First-principles data

r²SCAN run on Cd2ZnO3(110) in Imm2, terminated by half a plane of Cd over O finished: avg. surface energy γs = 1.18 J/m², mean tensile surface stress τ (in-plane average) = 0.3 N/m
r2SCAN+rVV10 run on amorphous Ga95In5 oxide (remark: a learned potential made the glass; this method failed its lab check; its conductivities tend to be low) finished: Allen–Feldman (AF) thermal conductivity at T = 300 K = 0.893 W/mK, thermal diffusivity at 300 K = 0.346 mm²/s
HSE06 run on cubic Ba2BiTaO6 in Fm-3m finished: calculated VBM–CBM gap = 3.66 eV [lab value: Ba2BiTaO6 (R-3): band gap = 3.2 eV (film, 40 nm, optical absorption)]
r2SCAN and r2SCAN+rVV10 run on HgCd4S5 in R3m (remark: signs depend on the cell's orientation) finished: electrooptic constant r22 = 5.67 pm/V, electrooptic constant r33 = -4.69 pm/V, electrooptic constant r13 = 3.16 pm/V, electrooptic constant r51 = 3.09 pm/V
r²SCAN run on Y(HCO2)3 in R3m (remark: signs depend on the cell's orientation) finished: piezoelectric polarisation per unit strain, e15 = -0.15 C/m2, piezoelectric polarisation per unit strain, e22 = 0.20 C/m2, piezoelectric polarisation per unit strain, e31 = -0.06 C/m2, piezoelectric polarisation per unit strain, e33 = -0.35 C/m2
r2SCAN shifted to the HSE06 gap run on Gd4Zr3O12 in P-1 finished: RI (long-wavelength limit) = 2.03, high-frequency dielectric constant ε∞ = 4.10, index of refraction n for 589 nm light = 2.06, birefringence in the long-wavelength limit = 0.036, optical birefringence at 589 nm = 0.038, Abbe coefficient = 43
r2SCAN+rVV10 run on In(001)/monolayer SnSe2 contact finished: unrelaxed W_sep = 0.969 J/m², interface distance d = 2.24 Å, WF of the contact = 4.17 eV
WC run on V2CuS4 in Imm2, at a pressure of 10 GPa finished: V/N = 14.7 Å³ per atom
r2SCAN+rVV10 run on La4BiCl5 in C2/m finished: V/N = 30.6 Å³ per atom
r2SCAN with spin–orbit coupling run on Rb2Fe4O7 in P-31m finished: magnetocrystalline anisotropy constant = 0.080 MJ/m³, magnetocrystalline energy = 0.021 meV per magnetic atom
HSE06 run on Be2GeSiN4 in P21 finished: a-axis lattice thermal conductivity at 300 K (BTE, HSE06) = 71.47 W/mK, κ_lat along the b axis at 300 K from the phonon Boltzmann equation in HSE06 = 78.16 W/mK, phonon thermal conductivity along c at 300 K from Boltzmann transport calculations with the HSE06 hybrid functional = 69.28 W/mK, MFP below which phonons contribute 50% of κ_lat at 300 K (HSE06, BTE) = 297.3 nm, average lattice thermal conductivity without isotope scattering at 300 K from the Boltzmann transport equation using HSE06 = 83.13 W/mK, 4ph share of the total scattering rate of heat-carrying phonons at 300 K (HSE06 phonon BTE) = 1.1 %
r²SCAN run on CuAs2O6 in C2/m, for T = 300 K finished: median phonon mean free path for heat conduction = 39 nm, median group velocity vg of the heat carriers = 3.9 km s⁻¹, median relaxation time of heat-carrying phonons = 9.7 ps